First-principles data

DFT (r2SCAN) gives marcasite FeTe2 (Pnnm, #58) an atomic volume of 21.2 Å³ per atom. Experiment gives it a volume of 21.44 Å³/atom (diffraction).
r2SCAN+D3(BJ) predicts that PtNO2F6 (Cmmm, #65) (+0.8% axial strain in the [010] direction) has an atomic volume of 12.5 Å³ per atom.
DFT (r2SCAN) gives La4MgAg (P4/mmm, #123) an atomic volume of 32.5 Å³ per atom.
HSE12s predicts that HgInPTe (R3m, #160) has an atomic volume of 29.9 Å³ per atom.
vdW-DF3-opt2 gives SiP (R3m, #160) (under an applied pressure of 1 GPa) an atomic volume of 19.7 Å³ per atom. In the lab, SiP (Cmc21) at ambient pressure shows a volume of 20.64 Å³/atom (293 K, diffraction).
DFT (r2SCAN) gives TiTaMnRh (P4mm) an atomic volume of 14.4 Å³ per atom.
DFT-PBEsol predicts that LaPtSbO6 (P312, #149) has an atomic volume of 13.8 Å³ per atom.
DFT-PBEsol predicts that Ni2SnSb (P-6m2) (+1.5% biaxial strain in the (11-20) plane) has an atomic volume of 17.0 Å³ per atom.
DFT (r2SCAN) gives Sr2Rh (Fm-3m) an atomic volume of 32.2 Å³ per atom.
r2SCAN+rVV10 predicts that Gd5S7 (C2/m, #12) has an atomic volume of 23.3 Å³ per atom.
DFT-PBEsol predicts that Sc2Co3Ge (P63/mmc, #194) has an atomic volume of 13.5 Å³ per atom.
r2SCAN+U predicts that Ag2Ni2Mn3FePd2(PO4)6 (C2) has an atomic volume of 11.5 Å³ per atom.
DFT (LDA) predicts that MgZrPd2 (P63/mmc) has an atomic volume of 17.1 Å³ per atom.
r2SCAN+rVV10 predicts that C12H9AgN4O3 (P-1) has an atomic volume of 10.0 Å³ per atom.
DFT (r2SCAN) predicts that Mg3CdS4 (R-3m, #166) has an atomic volume of 18.3 Å³ per atom.
r2SCAN+rVV10 predicts that Ba2GaSbS5 (Pnma, #62) has an atomic volume of 26.8 Å³ per atom.
r2SCAN+rVV10 predicts that TiMoSe4 (Cmm2, #35) has an atomic volume of 21.5 Å³ per atom.
PET-MAD-S 1.6 (machine-learned potential) gives Sc2Pd3Au4 (C2/m, #12) an atomic volume of 17.0 Å³ per atom.
DFT-PBEsol predicts that Sr2SiTeSe3 (P21/m, #11) has an atomic volume of 28.3 Å³ per atom.
r2SCAN+rVV10 gives Mn3ZrS5 (C2/m, #12) an atomic volume of 17.8 Å³ per atom.
DFT (r2SCAN) predicts that YSc2In (P4/mmm) has an atomic volume of 25.2 Å³ per atom.
DFT (r2SCAN) gives MgAl2Se4 (P-42m, #111) an atomic volume of 25.3 Å³ per atom.
DFT-PBEsol predicts that SiC (P3m1, #156) has an atomic volume of 10.3 Å³ per atom. Experiment gives SiC (R3m) a volume of 10.34 Å³/atom (diffraction).
PET-OMat-S (machine-learned potential) predicts that Ag4TeS7 (P1, #1) (+1.2% equibiaxial strain in (001)) has an atomic volume of 24.4 Å³ per atom.
PET-MAD-S 1.6 (machine-learned potential) predicts that LaPdSi (P-6m2) (+2.4% uniaxial strain along [1-100]) has an atomic volume of 22.4 Å³ per atom.
PET-OMAD-S (machine-learned potential) gives Y3Ag2In (P4/mmm, #123) an atomic volume of 23.8 Å³ per atom.
DFT (r2SCAN) gives Mg4Pt2GaGe (P-4m2, #115) an atomic volume of 16.3 Å³ per atom.
rVV10 predicts that Zn2Cl3Br (Pmm2, #25) has an atomic volume of 25.2 Å³ per atom.
DFT-PBEsol predicts that wolframite-type NiMoO4 (P2/c, #13) (under an applied pressure of 5 GPa) has an atomic volume of 10.0 Å³ per atom.
DFT-PBEsol predicts that Zr4Ag3AuZn8 (Imm2, #44) has an atomic volume of 16.6 Å³ per atom.
hybrid DFT (HSE06) gives BaReO3 (Pm-3m, #221) an atomic volume of 13.1 Å³ per atom.
DFT (r2SCAN) predicts that CaTi4SiN3 (Cmcm, #63) has an atomic volume of 13.6 Å³ per atom.